Simulation summary

An O<sub>i</sub>-Ti<sub>In</sub> pair in bixbyite indium(III) oxide [Ia-3] was studied in HSE06, where its E<sub>b</sub> (positive = bound) for Ti<sub>In</sub><sup>•</sup> + O<sub>i</sub><sup>•</sup> → (Ti<sub>In</sub>–O<sub>i</sub>)<sup>••</sup> equals 0.24 eV, its E<sub>b</sub> (positive = bound) for Ti<sub>In</sub><sup>•</sup> + O<sub>i</sub><sup>×</sup> → (Ti<sub>In</sub>–O<sub>i</sub>)<sup>•</sup> equals 0.76 eV and its E<sub>b</sub> (positive = bound) for Ti<sub>In</sub><sup>•</sup> + O<sub>i</sub>′′ → (Ti<sub>In</sub>–O<sub>i</sub>)′ equals 1.32 eV. C15 ZrMo<sub>2</sub> [Fd-3m] was studied in r2SCAN, where its G (polycrystalline average) equals 60.8 GPa, its isotropic Young's modulus equals 165 GPa, its C11 equals 268 GPa, its C12 equals 162 GPa, its C13 equals 162 GPa and its C33 equals 268 GPa. In experiments on ZrMo2 (Fd-3m), the shear modulus is 66.1 GPa (longitudinal and transverse sound velocities). Positive charge carriers (holes) in CsDyS<sub>2</sub> [P6<sub>3</sub>/mmc] was studied in HSE06, where its thermoelectric power at 300 K and a carrier density of 1e+18 cm⁻³ equals 622 μV/K, its thermoelectric power at 300 K and a carrier density of 1e+19 cm⁻³ equals 423 μV/K, its thermoelectric power at 300 K and a carrier density of 1e+20 cm⁻³ equals 227 μV/K and its thermoelectric power at 300 K and a carrier density of 1e+21 cm⁻³ equals 65 μV/K. Within HSE06, K<sub>3</sub>TiBr<sub>6</sub> [P2<sub>1</sub>/c] is found to have a theoretical lowest direct bandgap of 2.77 eV. Within r2SCAN+rVV10, PaCl4 [I41/amd] is found to have an elastic modulus c<sub>11</sub> of 117 GPa, an elastic modulus c<sub>12</sub> of 17.8 GPa, an elastic modulus c<sub>13</sub> of 22.3 GPa, an elastic modulus c<sub>33</sub> of 43.5 GPa, an elastic modulus c<sub>44</sub> of 17.2 GPa and an elastic modulus c<sub>66</sub> of 13.7 GPa. Mobile electrons in cadmium germanium nitride (CdGeN<sub>2</sub>) [Pna2<sub>1</sub>] was studied in HSE06 with spin–orbit coupling, where its maximum S²σ/τ at 300 K equals 1.7 ×10¹⁰ W/(m K² s), its maximum S²σ/τ at 600 K equals 4.8 ×10¹⁰ W/(m K² s) and its maximum S²σ/τ at 900 K equals 8.6 ×10¹⁰ W/(m K² s). Within r2SCAN+rVV10, LiRuCl<sub>2</sub>F<sub>4</sub> [P-42<sub>1</sub>m] is found to have an ab-plane effective electron mass of 7.9 mₑ and an electron m* (∥ c) of 27 mₑ. A neutral V<sub>Sr</sub> center in BaSrSi [F-43m] (24-atom cell, μ<sub>i</sub> = μ<sub>i</sub>(pure element)) was studied in N12 (remark: doubtful: it includes the strain energy of another functional's geometry), where its formation energy equals 1.7 eV. CaPt<sub>2</sub>Si<sub>2</sub> [P4/nmm] was studied in r2SCAN, where its width of the hyperbolic region equals 0.16 eV and its mean ε2 over 800–2500 nm (interband only, no Drude term) equals 42. Sn3TeSe6 [P21/m] was studied in r2SCAN+rVV10, where its elastic modulus c<sub>11</sub> equals 40.2 GPa, its elastic modulus c<sub>12</sub> equals 22.2 GPa, its elastic modulus c<sub>13</sub> equals 18.4 GPa, its elastic modulus c<sub>22</sub> equals 73.5 GPa, its elastic modulus c<sub>23</sub> equals 16.9 GPa and its elastic modulus c<sub>33</sub> equals 36.2 GPa. Within r2SCAN+U, CsGdCoO<sub>3</sub> [Cmcm] is found to have a Bader partial charge averaged over Cs sites of 0.84 e, a Bader partial charge averaged over Gd sites of 2.09 e, a Bader partial charge averaged over Co sites of 1.18 e and a Bader partial charge averaged over O sites of -1.37 e. Y<sub>2</sub>Cu<sub>2</sub>Sn [Cmmm] was studied in HSE06, where its theoretical energy gap equals 0.0 eV.